Simulation summary

formula	symmetry	case	theory	remark	result	experiment
SO2	Aea2, no. 41	gap: G0W0	the Bethe-Salpeter equation (on r2SCAN's bands)	-	BSE-calculated electron–hole binding energy of the lowest-lying spin-singlet exciton 3.408 eV; energy offset ΔE of the lowest optically bright exciton from the lowest singlet state 0.000 meV; energy difference ΔE between the first non-dark singlet state and the lowest singlet state 0.000 meV; exciton singlet–triplet splitting 1164.5 meV	-
Rb2MnCl4	I4/mmm, no. 139	-	GGA-PBE	-	formation enthalpy -1.65 eV atom⁻¹	-
D022 VAl3	-	-	LDA	-	volume per atom 14.0 Å³ per atom	-
rock-salt CdS	Fm-3m, no. 225	-	GGA-PBEsol	-	G_Hill 37.96 GPa; VRH Young's modulus 98.98 GPa; c11 143.8 GPa; c12 54.19 GPa; c44 33.96 GPa; Poisson's ratio from the Hill-averaged bulk and shear moduli 0.304	CdS (P63mc): Young's modulus = 45 GPa; CdS (hexagonal, P63mc): shear modulus = 15 GPa (293 K, polycrystal average from single-crystal data), Poisson's ratio = 0.38 (293 K, polycrystal average from single-crystal data)
AlICl6	C2, no. 5	-	r²SCAN	-	I EFG Vzz -172.02 10²¹ V/m²; iodine quadrupole asymmetry parameter 0.09; highest ν_NQR(¹²⁷I) 857.0 MHz	-
alpha-Al	-	(311) surface, 6.1 Å film	WC	doubtful: it includes the strain energy of another functional's geometry	surface energy σ 1.07 J/m^2	Al (Fm-3m): mean surface energy = 0.98 J/m² (crystal-vapor)
BiSbI6	P312, no. 149	free-standing 2D crystal, 1 layer	LDA	-	energy of cleavage 0.21 J/m^2	-
La2In2I	P6_3/mmc, no. 194	-	GGA-PBE	-	mass density 6.42 g/cm3; energy above the lowest-energy combination of other phases 58 meV atom⁻¹; cohesive energy 3.63 eV atom⁻¹; Fermi-level density of states 0.59 per eV per atom	-
NaIrP2O7	P-31c	-	r²SCAN	-	highest Γ-point phonon frequency without LO–TO splitting 1167 cm^-1	-
W2Te3O15	C2/c, no. 15	-	r²SCAN	-	volume per atom 12.0 Å³ per atom	-
Ag	Fm-3m, no. 225	at 20 GPa	MACE-MPA-0 (machine-learned potential)	-	volume per atom 15.5 Å³ per atom	Ag (Fm-3m) at ambient pressure: volume = 17.05 Å³/atom (293 K, diffraction)
ordered Si0.75Ge0.25O2	Immm, no. 71	-	GGA-PBEsol	-	mass density 4.780 g/cm3; mean nearest-neighbour (NN) spacing 1.781 Å; lattice constant a 5.472 Å; b-axis lattice constant 5.991 Å; unit-cell parameter c 6.038 Å; average distance d_avg from Ge to the 6 nearest atoms 1.867 Å	-